Calculated properties

Q: What does r2SCAN meta-GGA give for CrPN₃ (Amm2)?
A: The electrons per atom (filled shells, Cr 3d) is 4.3, the band centre from the Fermi level (filled shells, Cr 3d) is -3.35 eV, the electrons per atom (filled shells, P 3p) is 1.3, the band centre from the Fermi level (filled shells, P 3p) is -7.28 eV, the electrons per atom (filled shells, N 2p) is 4.2 and the band centre from the Fermi level (filled shells, N 2p) is -4.76 eV.

Q: What does r2SCAN+rVV10 give for BaAgTeF (P4/nmm)?
A: The isochoric specific heat at 298 K is 0.246 J/(g K).

Task: estimate the r2SCAN+U result for Ni₃(P₂O₇)₂ (P1).
Answer: energy of formation -1.93 eV/atom

Task: estimate the r2SCAN meta-GGA result for defect chalcopyrite CdGa2Te4 (I-4).
Answer: volume 32.8 Å³/atom
In experiments on CdGa2Te4 (I-4), the volume is 31.32 Å³/atom (diffraction).

Q: What does r2SCAN+rVV10 give for Rb3RuCl7 (P4/mbm)?
A: The energy of formation is -1.66 eV/atom.

Q: What does HSE06 hybrid DFT give for PdSe (P4₂/m)?
A: The calculated band gap is 0.28 eV.
Measurements on it find a band gap of 0.2 eV (thermal gap).

Task: estimate the GLLB-SC result for CsPbCl₃ (Pm3̄m) (on the lattice of CsPbBr3).
Answer: hole mass (harmonic mean over directions) 0.340 m_e

Q: What does r2SCAN+rVV10 shifted to the HSE06 gap give for Fr₂AuCl₅ (I4mm)?
A: The calculated onset above band gap is 0.34 eV, the onset of direct absorption at 10 per μm is 2.08 eV, the direct absorption at 589 nm is 27 per μm and the efficiency of an ideal solar cell 0.5 μm thick by direct absorption is 14.4 %.